[hybrid DFT (HSE06)] Br₂IMnNa [P2₁/m]: calculated energy band gap = 3.84 eV
[DFT-PBEsol] Cu₄KS₃ [P4/mmm]: calculated energy band gap = 0.00 eV; vs measured: band gap 0 eV (metallic, no gap)